| Formula | Symmetry | Case | Method | Volume [Å³ per atom] | measured |
|---|---|---|---|---|---|
| monoclinic Sr2FeSbO6 | C2/m | - | r2SCAN+U | 12 | - |
| Cd2OS | Cm | - | r2SCAN | 20 | - |
| monoclinic Ti2TaS5 | C2/m | - | r2SCAN+rVV10 | 18 | - |
| trigonal La2AgIn3 | P3m1 | - | AM05 | 27 | - |
| orthorhombic PtTiSF6 | Pmmn | - | r2SCAN+U+rVV10 | 15 | - |
| cubic YTiF6 | Fm-3m | - | PET-OMat-S (machine-learned potential) | 18 | - |
| cubic Laves phase lanthanum dialuminide | Fd-3m | - | LDA | 21 | - |
| rhombohedral Ta2MoN3 | R32 | +2% uniaxial strain along [0001] | vdW-DF3-opt1 | 11 | - |
| monoclinic MgGa2As2 | P2/m | - | r2SCAN | 21 | - |
| Ge2SSe3 | Cm | - | r2SCAN+D3(BJ) | 29 | - |
| tetragonal Ba3Ge4Se | I4/mcm | - | r2SCAN+rVV10 | 31 | - |
| orthorhombic KTaB2O6 | Pmn21 | - | r2SCAN | 13 | - |
| orthorhombic Ra2ZnBi2 | Ibam | - | r2SCAN+rVV10 | 40 | - |
| beta-digallium triselenide | - | +3% biaxial strain in the (010) plane | PET-OMat-S (machine-learned potential) | 27 | unstrained Ga2Se3 (Cc): volume 24.56 Å³/atom (diffraction) |
| trigonal ZnCd2S3 | P-3m1 | - | r2SCAN | 19 | - |
| ε-Au3In | - | - | PBEsol | 18 | volume 17.98 Å³/atom (diffraction) |
| La10Mg5Ga2Ge3O29 | P1 | - | r2SCANh | 12 | - |
| tetragonal Ti3Te | I-4 | - | r2SCAN | 18 | - |
| rhombohedral InSn2Se4 | R-3m | - | optB86b-vdW | 26 | - |
| tetragonal Ti3Fe2Co | P4/mmm | - | r2SCAN | 13 | - |
| In2SnI4 | C2/m | at 1.5 GPa | HSE06 | 37 | - |
| monoclinic cuprous aluminate | C2 | - | PBEsol | 11 | CuAlO2 (R-3m): volume 10.04 Å³/atom (diffraction) |
| monoclinic Cs2IrCl4F2 | C2/m | - | r2SCAN+rVV10 | 26 | - |
| M'-type yttrium tantalate | - | - | r2SCAN+SOC | 12 | volume 12.25 Å³/atom (diffraction) |